Computed values

Formula & Symmetry & System & experiment & Method & Remark & Result \\
\hline
HfTi₃O₈ & P1̄ & - & - & r²SCAN & - & square root of the 1D mean-square displacement of O at 0 K 5.3 pm; square root of the 1D mean-square displacement of O at room temperature 7.4 pm; square root of the 1D mean-square displacement of Ti at 0 K 3.8 pm; square root of the 1D mean-square displacement of Ti at room temperature 6.2 pm; square root of the 1D mean-square displacement of Hf at 0 K 2.7 pm; square root of the 1D mean-square displacement of Hf at room temperature 5.4 pm \\
BaTm2NiO5 & Immm & at 300 K & - & r2SCAN+U & - & single-grain lattice thermal conductivity κ_l (a axis, 100 nm grain) 3.2 W m⁻¹ K⁻¹; intragrain lattice thermal conductivity along b for a grain size of 100 nm 3.1 W m⁻¹ K⁻¹; c-axis κ_ph within one 100 nm crystallite 2.2 W m⁻¹ K⁻¹ \\
TaGe₂ on diamond(110) & - & - & - & r²SCAN & - & interfacial energy 3.51 J m⁻² \\
CoV₂F₉ & C2 & - & - & r2SCAN+U & has imaginary modes; may be too low, without LO-TO splitting & phonon cutoff frequency 711 cm^-1 \\
Fe₆AlSn & P4/mmm & recoil-free γ-ray resonance absorption by tin-119 & - & r²SCAN & - & Sn isomer shift δ (vs. CaSnO₃ or SnO₂) 1.36 mm/s; nuclear quadrupole splitting of Sn -0.13 mm/s; electric field gradient V_zz at Sn 1.60 ×10²¹ V/m²; η of the EFG at Sn 0.00 \\
magnesium oxide & - & lithium–hydrogen defect pair (Li_Mg–Hᵢ) & - & HSE06 & - & metastable charge-state transition level (0/-) referenced to the VBM 6.45 eV; metastable charge-state transition level (0/-) under the CBM 0.10 eV; metastable charge-state transition level (-/2-) referenced to the VBM 4.78 eV; metastable charge-state transition level (-/2-) under the CBM 1.76 eV \\
LuRhO₃ perovskite & - & - & - & r²SCAN & - & CB to CB+1 separation ΔE at the CBM k-point 0.05 eV; minimum energy spacing between the highest and second-highest valence bands near the band edge 0.00 eV; smallest principal effective mass of holes 2.70 mₑ; m_h* along the heaviest direction 3.56 mₑ; magnitude of the exchange splitting of the valence band edge 0.00 eV; VB1–VB2 splitting at the VBM 0.02 eV \\
zinc aluminum selenide & I4̄ & - & - & r²SCAN & - & first-neighbor distance r(Al–Se) 2.40 Å; first-neighbor distance r(Zn–Se) 2.47 Å \\
thorium(IV) phosphide & I4̄3d & - & - & r2SCAN+SOC & - & spin-splitting energy ΔE (VB) 0.00 meV; spin-orbit-induced spin splitting in the conduction band 2 meV \\
aluminum oxide & R3̄ & - & Al2O3 (hR10, R-3c): band gap = 8.7 eV (ceramic, >99% purity) & HSE06 & - & calculated minimum direct band gap 4.28 eV \\
Pb₂CdO₂Br₂ & C2/m & 600 K & - & r2SCAN+rVV10 & - & heat-carrier mean free path (median) 9.5 nm; median heat-carrier speed 1.5 km/s; median lifetime of heat-carrying phonons 5.4 ps \\
GaAl₂N₃ & Cc & interstitial nitrogen & - & r2SCAN with HSE06 band edges & further charges may be stable & charge-state transition level (3+/2+) under the CBM 4.43 eV; charge-state transition level (2+/+) referenced to the VBM 0.55 eV; charge-state transition level (2+/+) under the CBM 4.01 eV; charge-state transition level (+/0) referenced to the VBM 2.28 eV; charge-state transition level (+/0) under the CBM 2.28 eV \\
AuCuIn₄ & P4/mmm & - & - & r2SCAN+SOC & - & average volume per atom 22 A^3/atom \\
Ba3Lu4O9 & R32 & - & Ba3Lu4O9 (R3): volume = 16.24 Å³/atom (diffraction) & r²SCAN & - & average volume per atom 16 A^3/atom \\
LiI(110)/As₂Te₃(201) interface & - & - & - & r2SCAN+rVV10 with HSE06 band edges & - & VBO (LiI relative to As₂Te₃) -1.39 eV; CBO (LiI relative to As₂Te₃) 2.91 eV \\
La₂PtAs₂ & P6₃/mmc & - & - & r2SCAN+rVV10 & - & average volume per atom 25 A^3/atom \\